Computed values

Within r²SCAN, the (1 0 0) surface of FeNi7 (space group Fm-3m) (terminated by 4 Ni over FeNi3) is found to have a work function of 4.8 eV.

La4Te5Y (space group I4/mmm) was studied in r²SCAN+rVV10, where its field gradient Vzz (Y) equals -4.19 ×10²¹ V/m² and its field gradient's asymmetry (Y) equals 0.00.

Al4TeSeS2 (space group R3m) was studied in PET-OMAD-S+D3(BJ) (machine-learned potential), where its volume equals 23 Å³ per atom.

Within r²SCAN+rVV10, the (1 1 0) surface of C8H9CoNO6 (space group P-1) (terminated by H (out of HON) over 2 H (out of 3 H), H (out of 3 H), ON (out of HON) and 2 H) is found to have a tensile surface stress averaged over directions of 0.1 N/m.

Within r²SCAN+rVV10, HgCdTe2 (space group R3m) is found to have a states at Fermi level with spin-orbit coupling of 0.008 per eV per atom.

Mn2FeGaN (space group P4/mmm) was studied in TPSS, where its magnetic moment equals 1.6 μB per atom.

Within r²SCAN, the (11-20) surface of GeNi2Zr (space group P6_3/mmc) is found to have a work function of 4.4 eV.

C13H19NO3 (space group P2_1) was studied in r²SCAN+rVV10, where its distance to the next valence band equals 0.00 eV.

FeO4P (space group P6_3mc) was studied in r²SCAN+U, where its energy above hull equals 53 meV/atom and its density equals 2.12 g/cm³. In experiments on FeO4P (α, trigonal, P3121), the density is 3.05 g/cm³ (298 K, average of several determinations, X-ray crystal structure).

Al5Mn (space group P6_322) was studied in GGA-PBEsol, where its lattice constant a equals 4.756 Å, its lattice constant c equals 8.667 Å, its density equals 3.714 g/cm³, its mean distance to the nearest neighbour equals 2.676 Å and its shortest distance between two atoms equals 2.667 Å.

Within r²SCAN and r²SCAN+rVV10, OS4Sr5 (space group I4) (remark: signs depend on the cell's orientation) is found to have an electrons' part of the Pockels coefficient (r51) of 0.03 pm/V, an electrons' part of the Pockels coefficient (r13) of 0.03 pm/V, an electrons' part of the Pockels coefficient (r33) of -0.39 pm/V and an electrons' part of the Pockels coefficient (r41) of 0.00 pm/V.

Within r²SCAN+rVV10, PtSb (10-10) [P6_3/mmc] grown on LiC (011) [Immm] (remark: this method failed a lab check: work of separation) is found to have a work of separation of 0.36 J/m².

Within r²SCAN, HfSb2Zr2 (space group P4/mbm) is found to have a mean interband ε2 from 800 to 2500 nm of 38.

Within r²SCAN+U shifted to the HSE06 gap, LaMnO6SrTa (space group Pc) is found to have a refractive index at long wavelengths of 2.05, an electronic permittivity of 4.22, a refractive index at 589 nm of 2.10, a birefringence at long wavelengths of 0.020, a birefringence at 589 nm of 0.020 and a Abbe number of 32.

B2CaO4 (space group P6_3) was studied in r²SCAN shifted to the HSE06 gap, where its onset of direct absorption at 1 per μm equals 8.04 eV, its computed onset above band gap equals 0.20 eV, its onset of direct absorption at 10 per μm equals 8.57 eV, its direct absorption at 589 nm equals 0.00 per μm and its efficiency of an ideal solar cell 0.5 μm thick by direct absorption equals 0.0 %.

Within r²SCAN, KAsF6 (space group R-3) is found to have a hole self-trapping energy of 1.57 eV and a depth of the self-trapped hole's level of 4.19 eV.

Within GGA-PBEsol, B6W2Zr (space group R-3m) is found to have a shear modulus of 235 GPa and a Young's modulus of 560 GPa.

Ag4Au4Te (space group I4/mmm) was studied in r²SCAN, where its field gradient Vzz (Ag) equals 1.68 ×10²¹ V/m², its field gradient's asymmetry (Ag) equals 0.25, its field gradient Vzz (Te) equals -33.3 ×10²¹ V/m² and its field gradient's asymmetry (Te) equals 0.00.

Within r²SCAN, the (0001) surface of NbS2Sn (space group P6_3/mmc) (terminated by Sn over S) is found to have a work function of 3.3 eV.

AgLa4 (space group I4/mmm) was studied in r²SCAN, where its width of hyperbolic range equals 0.00 eV and its mean interband ε2 from 800 to 2500 nm equals 39.

Substitutional strontium on the titanium site in S2Ti (space group I4_1/amd) (1 in 8) was studied in r²SCANh, where its computed widest gap near the Fermi level equals 0.410 eV, its computed gap between filled and empty levels equals 0.000 eV and its largest spin moment on one atom equals 0.000 μB. Experimentally, undoped S2Ti (1T, P-3m1) has a band gap of 0.17 eV.

Ba2Sr2Au (space group P4/mmm) was studied in r²SCAN, where its elastic constant (C11) equals 27.9 GPa, its elastic constant (C12) equals 13.9 GPa, its elastic constant (C13) equals 9.9 GPa, its elastic constant (C33) equals 31.9 GPa, its elastic constant (C44) equals 8.8 GPa and its elastic constant (C66) equals 8.8 GPa.

Substitutional iridium on the cobalt site (8-fold site) in Co4FeGa3 (space group R-3m) (1 in 16) was studied in r²SCAN, where its density of states within about 0.4 eV of the Fermi level equals 0.523 states/eV per atom, its spin polarisation near the Fermi level equals -9.62 %, its net spin moment of the cell equals 24.7 μB and its largest spin moment on one atom equals 3.043 μB.

LaY15O24 (space group C2) was studied in r²SCAN, where its electron effective mass equals 0.61 electron masses.

cubic CNb was studied in r²SCAN, where its mean Bader charge (Nb) equals 1.85 e and its mean Bader charge (C) equals -1.85 e.

Within vdW-DF-C09, the (1 0 0) surface of HfLaN3Nb (space group P2_1/m) (5.6 Å film) is found to have a density of states within about 0.2 eV of the Fermi level of 0.438 states/eV per atom.

SrFe2OS2 (space group Pmmn) was studied in r²SCAN, where its density equals 4.13 g/cm³, its energy above competing phases equals -7 meV/atom and its cohesive energy equals 4.79 eV/atom.

Li2Mo2O10U (space group P-1) was studied in r²SCAN, where its computed least direct gap equals 2.81 eV and its computed band gap with spin-orbit coupling equals 2.51 eV.

Within r²SCAN, BaCuNa2O8V2 (space group C2/c) is found to have a volume of 13 Å³ per atom. Experiment gives BaCuNa2O8V2 (C2/c) a volume of 13.44 Å³/atom (diffraction).

Within HLE16, substitutional bismuth on the tellurium site (next to 4 Cd) in Cd4HgTe6Zn (space group R3) (1 in 12) is found to have a largest spin moment on one atom of 0.346 μB.

Within WC, NaMnSb (space group P4/nmm) (-1.5% uniaxial strain along [100]) is found to have a magnetic moment of 0.0 μB per atom.

Within HSE, Br8Ce3K (space group C2/m) is found to have a sizes of the largest moments within atomic spheres (Ce) of 1.30 μB.